[HSE] CsMn(PO4)2 [C2/m]: theoretical energy gap = 0.29 eV
[r2SCAN+rVV10] Zn3In2Te6 [R3], at 600 K: κ_L along a in a single 100 nm grain = 1.1 W/(m K), b-axis lattice thermal conductivity of a single 100 nm grain = 1.1 W/(m K), grain-interior phonon thermal conductivity parallel to c at 100 nm grain size = 0.95 W/(m K)
[r²SCAN] La2Sc2CSb2 [I4/mmm]: small-sphere absorption in water over the 400–700 nm range = 13 μm²/μm³, small-sphere absorption in water over the 700–1350 nm range = 9.7 μm²/μm³
[r2SCAN+rVV10] AuBiSb [C2]: formation energy = 0.02 eV atom⁻¹
[r2SCAN+rVV10] La5Ru2Te2 [Cmce]: net μ_spin (SOC) = 0.71 μB per formula unit
[r2SCAN with spin–orbit coupling] CaLa2Te4 [I-42d]: intrinsic thermopower at 600 K = 192 uV/K, intrinsic thermopower at 900 K = 136 uV/K
[r2SCAN+rVV10 with HSE06 band edges] Cu2CdGeTe2Se2 [C2], interstitial H, at the allowed chemical potentials that minimize its formation energy (remark: further charges may be stable): formation energy with the Fermi level at midgap = 1.67 eV
[r2SCAN+rVV10] HfZr2N4 [Cmcm]: formation energy = -1.85 eV atom⁻¹
[r2SCAN+rVV10] amorphous Al90Sc10 oxynitride with 27% N (remark: a learned potential made the glass): harmonic heat capacity at 100 K = 0.211 J/(g K), harmonic heat capacity at 150 K = 0.381 J/(g K), harmonic heat capacity at 200 K = 0.534 J/(g K), harmonic heat capacity at 250 K = 0.661 J/(g K), harmonic heat capacity at room temperature = 0.761 J/(g K), harmonic heat capacity at 400 K = 0.899 J/(g K)
[r²SCAN] YS2 (yttrium disulfide) [C2/m], T = 600 K: median phonon mean free path for heat conduction = 16 nm, thermal-conductivity-weighted median phonon group velocity = 2.8 km/s, median relaxation time τ of the heat carriers = 5.2 ps
[r²SCAN] Ti2NbRh [P4/mmm]: wavelength of the dip in reflectivity = 450 nm, reflectance at the dip minimum = 49 %
[PET-OMat-S (machine-learned potential)] Mn2CoAl2B2 [Cmmm]: bulk modulus B = 198 GPa
[RPA+ on r2SCAN's orbitals] wurtzite gallium nitride, Li_{i} diffusion, q = +1 (remark: this method missed its lab check): E_m along [0 0 1] = 1.20 eV
[r2SCAN+rVV10] Rb3Ac2PuSe6 [C2/m]: mean Bader charge on rubidium atoms = 0.79 e, mean Bader charge on actinium atoms = 2.00 e, mean Bader charge on plutonium atoms = 1.77 e, mean Bader charge on selenium atoms = -1.36 e
[HSE] CuInSnS4 [Imma]: theoretical energy gap = 1.31 eV; vs expt.: CuInSnS4 (alloy, Fd-3m): band gap 1.52 eV (UV-vis-NIR spectroscopy)
[r²SCAN] Ho3Ru2Ge3 [Cmcm]: imaginary part of the dielectric constant due to interband transitions at 0.5 eV = 18, imaginary part of the dielectric constant due to interband transitions at 0.75 eV = 26, imaginary part of the dielectric constant due to interband transitions at 1 eV = 31, imaginary part of the dielectric constant due to interband transitions at 1.25 eV = 27, imaginary part of the dielectric constant due to interband transitions at 1.5 eV = 22, imaginary part of the dielectric constant due to interband transitions at 2 eV = 14
[DD-r2SCANH with spin-orbit coupling] ZnBe2Se3 [P3m1]: theoretical energy gap = 3.59 eV
[r2SCAN+rVV10 with HSE06 band edges] orthorhombic SiS2(100) covered by rhombohedral MoS2(0001): valence band lineup (MoS2 measured from SiS2) = 1.26 eV, conduction band lineup (MoS2 measured from SiS2) = -1.21 eV
[r²SCAN] Y20Ge12C [P2/m]: density of states at the Fermi level = 0.49 per eV per atom
[r²SCAN] PdAu4Zn [C2/m]: elastic constant C11 = 191 GPa, elastic constant C12 = 142 GPa, elastic constant C13 = 129 GPa, elastic constant C22 = 159 GPa, elastic constant C23 = 144 GPa, elastic constant C33 = 209 GPa
[r²SCAN] Mg4In5Sn2 [P2/m]: bare plasma frequency ω_pl = 6.54 eV, v_F,rms = 10.5 ×10⁵ m/s, bulk resistivity × electron mean free path = 12.8 ×10⁻¹⁶ Ω m², plasma frequency along the direction where it is lowest = 6.07 eV, maximum Drude plasma frequency = 7.32 eV, resistivity–mean free path product along the best axis = 11.0 ×10⁻¹⁶ Ω m²
[r2SCAN+rVV10] NbNiTe2 [P21/c]: Fermi-level DOS including spin-orbit effects = 0.44 per eV per atom
[r²SCAN] Sr2InGa [P2_1/m] (remark: metallic, and in good metals electrons carry most of the heat): B/G = 1.45, longitudinal acoustic velocity = 3.58 km/s, transverse wave speed c_T = 2.14 km/s, mean sound velocity v_m = 2.37 km/s, Debye characteristic temperature = 219 K, minimum phonon thermal conductivity = 0.42 W/(m K)
[r2SCAN+rVV10] ZrIrPdAl(110) surface [F-43m], 4.5-Å-thick slab: electronic density of states near the Fermi level (within about 0.2 eV) = 0.698 states/eV per atom